With r2SCAN, we obtain for Ca5ZnGa4 (space group P4/mmm) a lightness (L*) of 82, a color coordinate a* of 5, a b* (CIELAB color) of 5 and a CIELAB chroma of 8.
Calculations on MnSiO$_3$ (space group R$\bar{3}$) (-0.8% biaxial strain in the (0001) plane) with MACE-MPA-0 (machine-learned potential) yield a frequency of the lowest Γ-point optical mode (negative values denote imaginary frequencies) of 165.8 cm-1.
Calculations on Li$_2$ScNpO$_6$ (space group R3) with r2SCAN yield a ΔE$_{hull}$ of 67 meV per atom, a cohesive energy E$_c$ of 5.70 eV per atom, a density ρ of 5.75 g cm⁻³ and an E$_{form}$ (SOC) of -2.887 eV per atom.
Calculations on D019 Ni$_3$In (-2.4% uniaxial strain along [1-100], other dimensions held) with r2SCAN yield a frequency of the lowest Γ-point optical mode (negative values denote imaginary frequencies) of 87.90 cm-1.
Calculations on the MgGeP$_2$(100) [I$\bar{4}$2d]/ZnSiAs$_2$(100) [I$\bar{4}$2d] interface, lattice match 3 with r2SCAN+rVV10 with dielectric-dependent hybrid r2SCAN band edges (remark: not checked against measurements) yield a valence band offset E$_v$(MgGeP$_2$) − E$_v$(ZnSiAs$_2$) of -0.73 eV and a conduction band offset E$_c$(MgGeP$_2$) − E$_c$(ZnSiAs$_2$) of -0.24 eV.
Calculations on the (110) surface of W4Mo3 (space group C2/m) (4.3 Å film) with r2SCAN yield a surface energy per unit area of 3.45 J/m².
Calculations on ordered Rb$_{0.5}$K$_{0.5}$S$_3$ (space group C2/m) with PBEsol (remark: without LO-TO splitting) yield a maximum zone-center phonon frequency (no LO-TO splitting) of 662 cm-1.
Calculations on C15 TiFe2 (space group Fd-3m) with r2SCAN yield a real part of the relative permittivity at 633 nm of -6.8 and an imaginary part of the dielectric function at 633 nm of 34.
With PBEsol, we obtain for ordered InP$_{0.8}$Sb$_{0.2}$ (space group I$\bar{4}$m2) (-3% biaxial strain in the (001) plane, other dimensions held) a frequency of the lowest Γ-point optical mode (negative values denote imaginary frequencies) of 25.56 cm-1.
With r2SCAN, we obtain for Pd$_2$CuAs (space group Fm$\bar{3}$m) a plasma frequency ω$_p$ of 6.02 eV, a Fermi velocity v$_F$ (rms) of 7.33 ×10⁵ m/s and a bulk resistivity × electron mean free path of 9.98 ×10⁻¹⁶ Ω m².
Calculations on Ag$_2$CaBr$_4$ (space group C2/m) with PBEsol yield an elastic-constant Debye temperature T$_D$ of 127.5 K.
With Boltzmann equation in r2SCAN, we obtain for In$_6$MoO$_{12}$ (space group R$\bar{3}$) a relative coherence contribution to the lattice thermal conductivity at 300 K (BTE, r2SCAN) of 33.97 %, an anisotropy factor κ$_{lat}$(max)/κ$_{lat}$(min) at T = 300 K from the BTE with the r2SCAN meta-GGA of 1.22, a 300 K lattice thermal conductivity (LTC) in the lowest-κ direction from r2SCAN Boltzmann transport calculations of 2.06 W m⁻¹ K⁻¹, an average phonon broadening relative to mode frequency at 300 K from the BTE with the r2SCAN functional of 5.90 % and a lattice thermal conductivity (κ$_{xx}$ + κ$_{yy}$ + κ$_{zz}$)/3 at 300 K in r2SCAN of 2.22 W m⁻¹ K⁻¹.
Calculations on Ag$_2$Cr$_2$TiSe$_6$ (space group P$\bar{3}$1m) with r2SCAN yield a magnetic moment of 0.55 Bohr magnetons per atom.
Calculations on Gd$_3$Sb$_5$O$_{12}$ (space group I$\bar{4}$3m) with r2SCAN yield a cell volume per atom of 16.1 Å³/atom. When it is measured, the volume is 15.99 Å³/atom (diffraction).
With r2SCAN shifted to the HSE06 gap, we obtain for Sr$_2$LaSbO$_6$ (space group R$\bar{3}$) an absorption threshold for vertical transitions at α = 1 μm⁻¹ of 6.08 eV, a calculated optical absorption onset relative to E$_g$ of 0.52 eV, an absorption threshold for vertical transitions at α = 10 μm⁻¹ of 6.38 eV, an α at 589 nm (direct transitions only) of 0.00 per μm and a η$_{max}$ of an ideal 0.5 μm thick solar cell (direct transitions only) of 0.0 %.
With r2SCAN, we obtain for La$_2$Zn$_3$InGa$_4$ (space group P$\bar{4}$m2) a shear modulus of elasticity of 42.2 GPa, an E of 107 GPa, a ν of 0.27, a density ρ of 7.06 g cm⁻³, an inverse volume compressibility of 76.0 GPa and an elastic anisotropy index Aᵁ of 0.23.
With HSE06, we obtain for BaRuPF (space group P4/nmm) a calculated band gap of 0.00 eV.
Calculations on negative charge carriers (e⁻) in SrBiO$_3$ (space group C2/m) with HSE06+SOC yield a maximum S²σ/τ at 300 K for abs(S) ≥ 100 μV/K of 2.9 ×10¹⁰ W/(m K² s), a maximum S²σ/τ at 600 K for abs(S) ≥ 100 μV/K of 13 ×10¹⁰ W/(m K² s) and a maximum S²σ/τ at 900 K for abs(S) ≥ 100 μV/K of 33 ×10¹⁰ W/(m K² s).
Calculations on Cu$_8$Ge (space group I4/mmm) (+1% biaxial strain in the (001) plane) with PBEsol yield a density of states within about 0.2 eV of the Fermi energy of 0.306 states/eV per atom, an energy relative to the unstrained structure of 1.013 meV per atom and a mean in-plane stress σ$_∥$ (positive = tensile) of 1.302 GPa.
With r2SCAN+SOC, we obtain for HoP$_5$ (space group P2$_1$/m) (remark: The undoped crystal's own electrons and holes change the coefficient by 10 μV/K or more up to 10¹⁹ per cm³ at 600 K and up to 10²⁰ at 900 K, and the second set's often at heavier doping and lower temperature too. Those values, of which some even have their sign reversed, hang on the gap, and on giving electrons and holes the same relaxation time. r2SCAN usually makes a gap too narrow. In the DFT code and without spin-orbit coupling, HSE06 gives these bands a gap of 0.67 eV) an intrinsic conductivity per relaxation time σ/τ at 300 K along the least conductive axis of 0.0028 ×10¹⁸ per Ω m s, an intrinsic conductivity per relaxation time σ/τ at 600 K along the least conductive axis of 0.15 ×10¹⁸ per Ω m s and an intrinsic conductivity per relaxation time σ/τ at 900 K along the least conductive axis of 0.78 ×10¹⁸ per Ω m s.
Calculations on Ti on Ge's site in amorphous GeO2 (mean over sites) with HSE06 (remark: this method failed its lab check; a learned potential made the glass) yield a (1+/0) level relative to the valence band maximum of 0.48 eV, a (1+/0) level's depth below the conduction band minimum of 4.75 eV, a (1-/2-) level relative to the valence band maximum of 5.19 eV and a (1-/2-) level's depth below the conduction band minimum of 0.04 eV.
Calculations on Mn$_5$Ni (space group Amm2) (+2% uniaxial strain along [010]) with r2SCAN yield a cell volume per atom of 10.4 Å³/atom.
Calculations on C$_{15}$H$_9$NO$_3$ (space group P$\bar{1}$) with r2SCAN+rVV10 yield a C–H nearest-neighbor distance of 1.08 Å, a C–O nearest-neighbor distance of 1.22 Å, a C–N nearest-neighbor distance of 1.36 Å and a C–C nearest-neighbor distance of 1.37 Å.
Calculations on CoZnIn (space group Pmmm) with r2SCAN yield a normalized volume derivative of the magnetic moment, (V/M)(dM/dV) of 2.47 and an inverse volume compressibility of 91.2 GPa.